| crystal | symmetry | functional | remark | result | measured |
|---|---|---|---|---|---|
| full-Heusler SnNi2Ti | - | DFT (PBEsol) | - | mean density of states in a window of roughly ±0.2 eV centred on E_F 0.651 states/eV per atom; mean Fermi speed 3.119 10⁵ m/s; Voigt–Reuss–Hill shear modulus 41.63 GPa; Young's modulus (Voigt–Reuss–Hill average) 115.7 GPa; elastic stiffness constant C11 194.7 GPa; elastic stiffness constant C12 164.1 GPa | - |
| MnMg2OF4 | Pnnm, orthorhombic | r²SCAN+U | - | density 3.63 g/cm3; decomposition energy ΔE_d (compound minus competing phases) 63 meV per atom | - |
| NbSeS3 | P1, triclinic | HSE06 hybrid DFT | - | calculated band-gap energy 1.00 eV | - |
| Tl3Ca | Pm-3m, cubic | PBEsol, Reuss's bound at 300 K | - | PBEsol Reuss bulk modulus K_R at 300 K 34 GPa | - |
| Na3CsSe2 | R-3m, rhombohedral | HSE06 hybrid DFT | - | calculated direct band gap 2.61 eV | - |
| rock-salt indium(III) phosphide | Fm-3m, cubic | DFT (PBEsol) | doubtful | ρ(300 K) 26.4 micro-ohm cm | - |
| ScNi4In | F-43m | r²SCAN+rVV10 | - | atomic volume 13.2 Å³ per atom | - |
| PdCu2Rh3 | P-62m, hexagonal | r²SCAN+rVV10 | doubtful: it includes the strain energy of another functional's geometry | ΔE_mix vs. P-6m2 RhCu and P-6m2 RhPd -17.37 meV per atom | - |
| Al4PtSrSi2 | P4/mmm, tetragonal | DFT (PBEsol) | - | density 5.04 g/cm3; total DOS at the Fermi energy 0.25 per eV per atom | - |
| ZnPtPdLi | I4/mmm, tetragonal | r²SCAN+rVV10 | - | bulk modulus B_0 149 GPa | - |
| SnCdFr2Te4 | I-42m, tetragonal | r²SCAN+rVV10 | - | density 6.10 g/cm3; decomposition energy ΔE_d (compound minus competing phases) -11 meV per atom | - |
| AgIBr | P-1, triclinic | DFT-LDA | - | atomic volume 28.2 Å³ per atom | - |
| Al7Au2Mo | I4/mmm, tetragonal | r2SCAN meta-GGA | - | atomic volume 16.9 Å³ per atom | - |
| CsSrN3Cl2 | Pm, monoclinic | r²SCAN+rVV10 | - | calculated band-gap energy 4.71 eV | - |
| BiNaRb2F6 | P21/c, monoclinic | r2SCAN meta-GGA | - | atomic volume 18.1 Å³ per atom | BiNaRb2F6 (Fm-3m): volume = 18.24 Å³/atom (diffraction) |
| Rb2PbO3 | Cmc21 | HSE06 hybrid DFT | - | calculated direct band gap 2.77 eV; density 5.74 g/cm3; decomposition energy ΔE_d (compound minus competing phases) -45 meV per atom | Rb2PbO3 (Pnma): density = 5.69 g/cm³ (directly measured, not X-ray density) |